Simulation summary

Ru2Sr2Ge2N (C2/m) by r2SCAN -> shear modulus 40.4 GPa, Young's modulus 102 GPa, Poisson ratio (ν) 0.26, density 6.32 g/cc, hydrostatic bulk modulus 69.7 GPa, Ranganathan–Ostoja-Starzewski anisotropy index 1.2
CaSiO3 (P21/m) by r2SCAN -> shear modulus 41.4 GPa, Young's modulus 109 GPa, Poisson ratio (ν) 0.31, density 2.94 g/cc, hydrostatic bulk modulus 94.9 GPa, Ranganathan–Ostoja-Starzewski anisotropy index 0.74; vs observed: CaSiO3 (cubic perovskite, Pm-3m): bulk modulus = 232 GPa (extrapolated to zero pressure, with K' = 4.8, multiple-anvil P-V-T); CaSiO3 (wollastonite, triclinic, P-1): density = 2.915 g/cm³
Ta2TiB2 (P4/mbm) by r2SCAN -> shear modulus 178 GPa, Young's modulus 430 GPa, Poisson ratio (ν) 0.21, density 11.8 g/cc, hydrostatic bulk modulus 247 GPa, Ranganathan–Ostoja-Starzewski anisotropy index 0.11
Zr2ON2 (P1) by r2SCAN -> shear modulus 99.1 GPa, Young's modulus 257 GPa, Poisson ratio (ν) 0.30, density 5.76 g/cc, hydrostatic bulk modulus 212 GPa, Ranganathan–Ostoja-Starzewski anisotropy index 0.03
GaZn2CuLa (Imm2) by r2SCAN -> shear modulus 33.4 GPa, Young's modulus 88.3 GPa, Poisson ratio (ν) 0.32, density 7.09 g/cc, hydrostatic bulk modulus 82.5 GPa, Ranganathan–Ostoja-Starzewski anisotropy index 1.6
RhBiTe (Pca21) by r2SCAN+rVV10 -> shear modulus 62 GPa, Young's modulus 155 GPa
Co2NiBaF8 (P-1) by r2SCAN+U -> shear modulus 25.0 GPa, Young's modulus 65.1 GPa, Poisson ratio (ν) 0.30, density 4.56 g/cc, hydrostatic bulk modulus 49.8 GPa, Ranganathan–Ostoja-Starzewski anisotropy index 1.5
NbAs (P-6m2) by r2SCAN -> shear modulus 104 GPa, Young's modulus 259 GPa, Poisson ratio (ν) 0.24, density 7.92 g/cc, hydrostatic bulk modulus 164 GPa, Ranganathan–Ostoja-Starzewski anisotropy index 1.0; vs observed: NbAs (tetragonal, I41md): density = 7.93 g/cm³, bulk modulus = 179.6 GPa (powder, 300 K, high-pressure XRD)
SnAl3Ca2 (Cm) by r2SCAN -> shear modulus 29 GPa, Young's modulus 73 GPa
C4H4Br2CuN8O6 (P21/c) by r2SCAN+rVV10 -> shear modulus 17.8 GPa, Young's modulus 45.0 GPa, Poisson ratio (ν) 0.27, density 2.80 g/cc, hydrostatic bulk modulus 25.1 GPa, Ranganathan–Ostoja-Starzewski anisotropy index 4.4
Hg2Sr (P6/mmm) by r2SCAN -> shear modulus 15.5 GPa, Young's modulus 40.8 GPa, Poisson ratio (ν) 0.32, density 9.45 g/cc, hydrostatic bulk modulus 33.3 GPa, Ranganathan–Ostoja-Starzewski anisotropy index 0.64
VSiAs (P4/nmm) by r2SCAN -> shear modulus 123 GPa, Young's modulus 293 GPa, Poisson ratio (ν) 0.19, density 5.98 g/cc, hydrostatic bulk modulus 158 GPa, Ranganathan–Ostoja-Starzewski anisotropy index 0.12